* CaGa4O7 (Pmn21): DFT (r2SCAN) calculated Eg of the non-polar reference phase 3.17 eV
* NaTlPuF6 (P-31c): DFT (r2SCAN) distance to the convex hull 82 meV per atom, E_coh per atom 4.52 eV/atom, density ρ 5.44 g/cm³, formation energy per atom including spin-orbit coupling -3.213 eV/atom
* orthorhombic CeCsHgS3 (Cmcm, no. 63): r2SCAN+rVV10 shifted to the HSE06 gap n (E ∥ a, λ = 589 nm) 2.16, n (E ∥ b, λ = 589 nm) 2.06, index of refraction along c at a wavelength of 589 nm 2.22
* trigonal Hf2N (P-3m1, no. 164): DFT-PBEsol magnetization M 0.00 μB per atom
* triclinic C24H30Cl4N4O2 (P-1, no. 2): r2SCAN+rVV10 cell volume per atom 9.9 Å³ per atom
* BaSr2CaSe4 (P2/m): r2SCAN+rVV10 one-dimensional rms displacement of Ba atoms at 0 K 0.038 Å, one-dimensional rms displacement of Sr atoms at 0 K 0.043 Å, one-dimensional rms displacement of Ca atoms at 0 K 0.056 Å, one-dimensional rms displacement of Se atoms at 0 K 0.045 Å
* tetragonal GaSr6Zn (I4/mmm, no. 139): DFT (r2SCAN) E_coh per atom 2.04 eV/atom, density ρ 3.28 g/cm³
* orthorhombic CeGa3Pd (Cmcm, no. 63): DFT (r2SCAN) Ce 5d projected DOS at the Fermi level (states/eV per Ce atom) 0.58, Ce 4f projected DOS at the Fermi level (states/eV per Ce atom) 0.58, Pd 4d projected DOS at the Fermi level (states/eV per Pd atom) 0.21, Ga 4s projected DOS at the Fermi level (states/eV per Ga atom) 0.037, Ga 4p projected DOS at the Fermi level (states/eV per Ga atom) 0.22
* orthorhombic NbPV2 (Cmcm, no. 63), -2% biaxial strain in the (001) plane: PET-OMat-S (machine-learned potential) cell volume per atom 13.9 Å³ per atom
* berndtite (S2Sn) (P-3m1, no. 164), P-for-S substitution (PS), in the growth that favours it most: r2SCAN+rVV10 with HSE06 band edges (remark: further charges may be stable) defect formation energy of the +3 charge state for EF at the valence band edge -2.08 eV, defect formation energy of the +2 charge state for EF at the valence band edge -0.50 eV, defect formation energy of the +1 charge state for EF at the valence band edge 0.55 eV, defect formation energy of the 0 charge state for EF at the valence band edge 1.86 eV, defect formation energy of the -1 charge state for EF at the valence band edge 3.04 eV
* orthorhombic CaCu10Ni2 (Fmmm, no. 69): DFT (r2SCAN) size of the Ni NMR quadrupolar coupling CQ 7.30 MHz, frequency of the uppermost Ni NQR line 3.99 MHz
* orthorhombic BiIIn2Se4 (Pnma, no. 62): r2SCAN+rVV10 distance to the convex hull 0.0 meV per atom, E_coh per atom 3.12 eV/atom, density ρ 6.19 g/cm³, formation energy per atom including spin-orbit coupling -0.573 eV/atom
* monoclinic CsI3KRb (P21/m, no. 11): r2SCAN+rVV10 average volume of cesium atoms by Bader partitioning 41.5 Å³, average volume of rubidium atoms by Bader partitioning 30.4 Å³, average volume of potassium atoms by Bader partitioning 23.3 Å³, average volume of iodine atoms by Bader partitioning 61.9 Å³
* tetragonal AlFeGe (I4mm, no. 107): DFT (r2SCAN) average DOS within approximately ±0.2 eV of the Fermi level 0.190 states/eV per atom, mean Fermi velocity ⟨vF⟩ 5.492 10⁵ m/s, spin polarization near EF 99.99 %, shear modulus (VRH average) 89.14 GPa, Young's modulus E in the Hill approximation 223.6 GPa, largest local magnetic moment (spin contribution) 1.315 Bohr magnetons
* monoclinic AlPt (C2/m, no. 12): HISS calculated band gap 0.00 eV [observed: AlPt (P213): band gap = 0 eV (a metal, no gap)]
* tetragonal O4PTb (I41/amd, no. 141): DFT (r2SCAN) number of 5d electrons per terbium atom in filled states 1.2, band center ε_5d − E_VBM of occupied Tb states -3.36 eV, number of 3p electrons per phosphorus atom in filled states 1.0, band center ε_3p − E_VBM of occupied P states -5.01 eV, number of 2p electrons per oxygen atom in filled states 5.0, band center ε_2p − E_VBM of occupied O states -2.57 eV
* tetragonal Cu4Si (I4/m, no. 87), +1% uniaxial strain along [110]: DFT-PBEsol cell volume per atom 11.5 Å³ per atom
* orthorhombic CuNiO4V (Cmcm, no. 63): DFT (r2SCAN) compression modulus 150 GPa
* amorphous HfO2, Lu on Hf's site, mean over sites: DFT (r2SCAN) (remark: the same calculation in HSE06 failed its lab check; a learned potential made the glass) (0/-1) CTL above the VBM 0.31 eV
* rhombohedral AgHf2Zn16 (R3m, no. 160): DFT (r2SCAN) reflectivity for light of wavelength 450 nm 56 %, reflectivity for light of wavelength 550 nm 55 %, reflectivity for light of wavelength 633 nm 55 %, reflectivity for light of wavelength 650 nm 55 %
* cubic N2NaV (Fd-3m, no. 227): DFT-PBEsol (remark: doubtful) orientationally averaged effective hole mass (harmonic average) 0.270 m₀, polycrystalline shear wave velocity 2.643 km/s, Debye characteristic temperature from elastic data 347.4 K
* monoclinic ordered Ba2AuAs0.5P0.5 (P2/m, no. 10): HSE06 + spin-orbit coupling thermopower S (undoped, best-conducting direction, 600 K) -784 μV K⁻¹, thermopower S (undoped, best-conducting direction, 900 K) -552 μV K⁻¹, zero-doping Seebeck coefficient at 600 K in the second most conductive principal direction -698 μV K⁻¹, zero-doping Seebeck coefficient at 900 K in the second most conductive principal direction -529 μV K⁻¹, undoped Seebeck coefficient along the third-best conducting direction at 600 K -758 μV K⁻¹, undoped Seebeck coefficient along the third-best conducting direction at 900 K -505 μV K⁻¹
* cubic Mg4RbSr (F-43m, no. 216): MACE-MPA-0 (machine-learned potential) shear modulus (VRH average) 11.26 GPa, Young's modulus E in the Hill approximation 28.38 GPa, elastic modulus C11 34.21 GPa, elastic modulus C12 12.42 GPa, elastic modulus C44 11.52 GPa, Poisson's ratio (Hill) 0.260
* HfZrIr2 (Cmcm): DFT (r2SCAN) Hf 5d projected DOS at the Fermi level (states/eV per Hf atom) 0.26, Zr 4d projected DOS at the Fermi level (states/eV per Zr atom) 0.21, Ir 5d projected DOS at the Fermi level (states/eV per Ir atom) 0.20
* cubic SrVO3 (Pm-3m): DFT (r2SCAN) smallest eigenvalue of the plasma frequency tensor 3.26 eV, ratio of the second-largest to the largest principal plasma energy 1, solar absorption efficiency of a flat surface 67 %, daylight transmittance at a film thickness of 200 nm 52 %, plasmonic quality factor −ε1/ε2 at 555 nm 0.00, R at 555 nm 15 %
* monoclinic ordered Sr0.5Ca0.5Br2 (P2/m, no. 10): r2SCAN+rVV10 distance to the convex hull 39 meV per atom, E_coh per atom 4.00 eV/atom, density ρ 3.60 g/cm³
* cubic double perovskite Ba2BiO6Sb, p-type transport: r2SCAN + spin-orbit coupling highest power factor normalised by the relaxation time at 300 K 27 ×10¹⁰ W/(m K² s), highest power factor normalised by the relaxation time at 600 K 54 ×10¹⁰ W/(m K² s), highest power factor normalised by the relaxation time at 900 K 74 ×10¹⁰ W/(m K² s)
* cubic CeSn3 (Pm-3m, no. 221): vdW-DF2 compression modulus 40 GPa [observed: bulk modulus = 54.3 GPa (Cu3Au type)]
* triclinic C18H12N2O4Zn (P-1, no. 2): r2SCAN+rVV10 shifted to the HSE06 gap refractive index at 589 nm in a direction 15° from the a axis 1.64, refractive index at 589 nm at 51° to the c axis 1.79, n (λ = 589 nm, E at 47° to b) 1.89
* monoclinic S2Sc6SiTe3 (C2/m, no. 12): DFT (r2SCAN) ρ × λ (worst axis) 55.3 ×10⁻¹⁶ Ω m²
* monoclinic Bi3InMo2O12 (C2/c, no. 15), at 600 K: DFT (r2SCAN) median phonon MFP for thermal transport 4.7 nm, median phonon group velocity (heat-carrying modes) 1.8 km/s, median τ of heat-carrying phonons 3.0 ps
* trigonal Ir2LaO6 (P-31m, no. 162): DFT (r2SCAN) Ir-projected spin moment magnitude from a calculation with spin-orbit coupling 0.53 Bohr magnetons, O-projected spin moment magnitude from a calculation with spin-orbit coupling 0.14 Bohr magnetons